Calculated properties

With first-order quasi-harmonic phonons in HSE06 (with r2SCAN's k-mesh correction), we obtain for 2H delafossite AlCuO2 an average linear thermal expansion coefficient at room temperature (HSE06) of 6.2 ppm/K, a mean αL (HSE06, 300–1000 K) of 8.1 ppm/K, a thermodynamic Grüneisen parameter at room temperature calculated with the HSE06 hybrid functional of 1.09, a HSE06 thermal pressure coefficient at room temperature of 3.20 MPa/K, a Reuss bulk modulus BR at room temperature (HSE06) of 169.6 GPa and a HSE06 isobaric heat capacity at room temperature of 71.2 J/(mol K). When AlCuO2 (R-3m) is measured, the bulk modulus is 200 GPa (high-pressure X-ray diffraction). When AlCuO2 (delafossite, R-3m) is measured, the linear thermal expansion coefficient is 4.1 10⁻⁶/K (along c).
Calculations on MgAl10O16 (R3m) with r2SCAN yield an isochoric heat capacity CV at T = 50 K of 14 J/(mol K), an isochoric heat capacity CV at T = 100 K of 86 J/(mol K), an isochoric heat capacity CV at T = 200 K of 289 J/(mol K), an isochoric heat capacity CV at T = 298 K of 429 J/(mol K), an isochoric heat capacity CV at T = 600 K of 594 J/(mol K) and an isochoric heat capacity CV at T = 1000 K of 643 J/(mol K).
Calculations on N4YZr5 (C2/m) with r2SCAN yield a convex hull distance ΔE_hull of 76 meV per atom, a cohesive energy Ec of 6.71 eV per atom, a density of states at the Fermi energy of 0.37 per eV per atom, a band-structure Sommerfeld coefficient γ_band of 8.8 mJ/(mol K²) and a mass density of 6.59 g/cm^3.
With r2SCAN+rVV10, we obtain for glassy Se0.54Sb0.26Ge0.2 (remark: a learned potential made the glass) a phonon entropy at room temperature of 5.15 k_B per atom and a zero-point energy per atom of 24.1 meV per atom.
With r2SCAN, we obtain for Pt3Cu (R-3m) a convex hull distance ΔE_hull of 55 meV per atom, a cohesive energy Ec of 5.32 eV per atom, a density of states at the Fermi energy of 1.09 per eV per atom, a band-structure Sommerfeld coefficient γ_band of 10.32 mJ/(mol K²), a mass density of 18.61 g/cm^3 and an E_form (SOC) of -0.082 eV per atom.
Calculations on MgO6Ti2V (R3) with r2SCAN+U yield an isochoric heat capacity CV at T = 50 K of 10 J/(mol K), an isochoric heat capacity CV at T = 100 K of 54 J/(mol K), an isochoric heat capacity CV at T = 200 K of 140 J/(mol K), an isochoric heat capacity CV at T = 298 K of 186 J/(mol K), an isochoric heat capacity CV at T = 600 K of 230 J/(mol K) and an isochoric heat capacity CV at T = 1000 K of 242 J/(mol K).
Calculations on CaO5Sr4 (I4/m) with r2SCAN yield an isochoric heat capacity CV at T = 50 K of 41 J/(mol K), an isochoric heat capacity CV at T = 100 K of 117 J/(mol K), an isochoric heat capacity CV at T = 200 K of 195 J/(mol K), an isochoric heat capacity CV at T = 298 K of 222 J/(mol K), an isochoric heat capacity CV at T = 600 K of 242 J/(mol K) and an isochoric heat capacity CV at T = 1000 K of 247 J/(mol K).
With r2SCAN, we obtain for ScSe3Y2 (Immm) a convex hull distance ΔE_hull of 26 meV per atom, a cohesive energy Ec of 5.23 eV per atom, a density of states at the Fermi energy of 0.53 per eV per atom, a band-structure Sommerfeld coefficient γ_band of 7.50 mJ/(mol K²) and a mass density of 5.59 g/cm^3.